Q: What does PBEsol give for Pb2Zn4S5Se in R3m?
A: The lowest optical phonon at the zone centre (negative if imaginary) is -27.47 cm⁻¹.

Q: What does r2SCAN+rVV10 give for GaAs(110) deposited on BeS(110)?
A: The work of separation is 0.183 J/m², the shortest distance across is 3.44 Å and the interface dipole is 0.0227 eV.

Q: What does r2SCAN+rVV10 give for chalcopyrite CdSnSb2?
A: The states at the Fermi level is 0.001 per eV per atom.

Task: estimate the r2SCAN+rVV10 result for La4Pt2I3 in P-3m1.
Answer: mean interband ε2 from 800 to 2500 nm 14

Q: What does r2SCAN give for CsPtSn2 in Cmcm?
A: The colour CIELAB (L*) is 72, the colour CIELAB (a*) is 2, the colour CIELAB (b*) is 12 and the colour CIELAB (C*) is 12.

Q: What does r2SCAN give for CaAg4O3 in R-3m (remark: the magnetic order is undecided)?
A: The largest atomic moment is 0.21 μB, the magnetisation is 0.04 T, the size of the spin polarisation at Fermi level is 54 % and the lead of parallel spins over the best other order is 0.0 meV per magnetic atom.

Task: estimate the r2SCAN result for Nb2FePtSn2 in I-42d.
Answer: mean phonon frequency (Nb) 187 cm-1, mean phonon frequency (Fe) 241 cm-1, mean phonon frequency (Pt) 134 cm-1 and mean phonon frequency (Sn) 158 cm-1

Task: estimate the r2SCAN+rVV10 shifted to the HSE06 gap result for C7H8S in P21/c.
Answer: refractive index at long wavelengths 1.81, electronic permittivity 3.26, refractive index at 589 nm 1.85, birefringence at long wavelengths 0.205, birefringence at 589 nm 0.235 and Abbe number 26

Q: What does r2SCAN+rVV10 with HSE06 band edges give for a Nb3B4(101) contact on Ge4As2Te7(0001) (remark: this method failed a lab check: a barrier's change between two metals on one substrate)?
A: The hole barrier is -0.14 eV.

Task: estimate the r2SCAN result for CdV2O4 in Cmcm (remark: not the ground state; doubtful: it relaxed to a cell whose proportions differ from the given one's by over 8%).
Answer: density of states within about 0.4 eV of the Fermi level 0.526 states/eV per atom, spin polarisation near the Fermi level 99.97 %, shear modulus (Hill average) 44.96 GPa, Young's modulus (Hill average) 125.6 GPa, largest spin moment on one atom 1.634 μB and Poisson's ratio (Hill average) 0.397
In experiments on CdV2O4 (I41/amd), the ordered moment is 1.19 μB (powder, for V).

Q: What does r2SCAN give for Ca6CuZn5 in Cmmm?
A: The mean Bader charge (Ca) is 1.29 e, the mean Bader charge (Cu) is -1.37 e and the mean Bader charge (Zn) is -1.27 e.

Task: estimate the r2SCAN result for Pr2PtO4 in Cmce.
Answer: density 8.59 g/cm³ and energy above competing phases 9 meV/atom

Q: What does r2SCAN give for TaV2 in P63/mmc?
A: The field gradient Vzz (Ta) is 4.41 ×10²¹ V/m², the field gradient's asymmetry (Ta) is 0.00, the quadrupole coupling size (Ta) is 338 MHz and the highest NQR line (Ta) is 72.5 MHz.

Task: estimate the r2SCAN result for Sr3Ga2O6 in I4/mmm.
Answer: distance to the next valence band 0.08 eV

Q: What does r2SCAN give for AgAuZn4 in C2/m?
A: The nearest neighbours (Zn–Zn) is 2.66 Å, the nearest neighbours (Ag–Zn) is 2.72 Å and the nearest neighbours (Au–Zn) is 2.72 Å.

Q: What does PBEsol give for ordered Fe3Sn0.5Ge0.5 in P4/mmm?
A: The density of states within about 0.2 eV of the Fermi level is 0.835 states/eV per atom, the spin polarisation near the Fermi level is -65.59 %, the shear modulus (Hill average) is 66.13 GPa, the Young's modulus (Hill average) is 178.2 GPa, the elastic constant C11 is 244.9 GPa and the elastic constant C12 is 161.6 GPa.